Q: What does SG4 give for Ca3 Sn1 Te4 [Pm-3m]?
A: The bulk modulus is 42 GPa.

Task: estimate the r²SCAN result for Mg1 Rh1 Sb1 [F-43m].
Answer: bulk modulus 107 GPa

Q: What does SevenNet-0 (machine-learned potential) give for Ca1 Rb2 S4 Zn2 [C2/m]?
A: The bulk modulus is 27 GPa.

Task: estimate the r²SCAN result for Sc1 Si2 [Cmcm].
Answer: bulk modulus 94 GPa

Task: estimate the rVV10 result for S1 Te1 V1 [P-6m2].
Answer: bulk modulus 40 GPa

Q: What does r²SCAN give for FeVO3 [Pna21]?
A: The bulk modulus is 169 GPa.

Task: estimate the r²SCAN result for MoPt2 [Immm].
Answer: bulk modulus 296 GPa

Task: estimate the r²SCAN result for Ir1 Sc5 Zn4 [P4/mmm].
Answer: bulk modulus 95 GPa

Task: estimate the r²SCAN result for Ga27As25N2 [P1].
Answer: bulk modulus 76 GPa

Task: estimate the r2SCAN+rVV10 result for Al1 K1 P2 Rb2 [Ibam].
Answer: bulk modulus 22 GPa

Task: estimate the HSE result for Au1 Cu1 Ge2 La1 [I-4m2].
Answer: bulk modulus 99 GPa

Experiment gives La2O3 (P-3m1) a bulk modulus of 102 GPa (powder, high-pressure X-ray diffraction).
Task: estimate the RPA result for hexagonal La2O3 [P-3m1] (on the r2SCAN structure) (remark: Reuss's bound; only a stand-in for this quantity).
Answer: bulk modulus 118 GPa

Q: What does r2SCAN+rVV10 give for Be1 Cd1 Ge2 P4 [I-4]?
A: The bulk modulus is 84 GPa.

Q: What does GGA-PBEsol give for Zn4SSe2Te [I-42m]?
A: The bulk modulus is 64 GPa.

Task: estimate the r²SCAN result for Ag3 Y2 [I4/mmm].
Answer: bulk modulus 77 GPa

Task: estimate the r²SCAN result for Gd1 Ni1 Sn1 [Pnma].
Answer: bulk modulus 92 GPa

Q: What does GGA-PBEsol give for C6 Mo3 Si2 Ti1 [P3m1]?
A: The bulk modulus is 217 GPa.

Q: What does HSE give for Lu2 O7 Sn2 [C2/m]?
A: The bulk modulus is 125 GPa.

In experiments on C1 O1 (P63/mmc), the bulk modulus is 1.338 GPa (single crystal, 67.6 K, adiabatic).
Task: estimate the DFT-LDA result for C1 O1 [Fm-3m].
Answer: bulk modulus 205 GPa

Task: estimate the r2SCAN+rVV10 result for In2 Se2 Te2 Zn1 [C2].
Answer: bulk modulus 34 GPa

Task: estimate the r²SCAN result for In1 La1 O1 P1 [R-3m].
Answer: bulk modulus 82 GPa

Task: estimate the r²SCAN result for Cd2 Cs1 K1 Li2 O4 [Cm].
Answer: bulk modulus 51 GPa

Q: What does r2SCAN+rVV10 give for C9H10O4 [P1]?
A: The bulk modulus is 19 GPa.

Task: estimate the r²SCAN result for YPd2Ga5 [Immm].
Answer: bulk modulus 106 GPa

Q: What does r²SCAN give for Ge3 N1 Ti5 [P63/mcm]?
A: The bulk modulus is 160 GPa.

Task: estimate the MACE-MPA-0+D3(BJ) (machine-learned potential) result for Be2 Cd1 Hg1 S4 [I-4].
Answer: bulk modulus 79 GPa

Q: What does r²SCAN give for Ag3 Au3 Li1 [Cmmm]?
A: The bulk modulus is 109 GPa.

Task: estimate the r²SCAN result for Rh4 Ta2 Zn3 [C2/m].
Answer: bulk modulus 208 GPa

Q: What does GGA-PBEsol give for Pt2 Sn1 Sr1 Ti1 [I-4m2]?
A: The bulk modulus is 114 GPa.

Q: What does r²SCAN give for La2 O4 Zn1 [Cmce]?
A: The bulk modulus is 135 GPa.

Q: What does r2SCAN+U give for Mn7 O12 [Im-3]?
A: The bulk modulus is 207 GPa.

Q: What does r²SCAN give for CuGaOSe [P21/c]?
A: The bulk modulus is 42 GPa.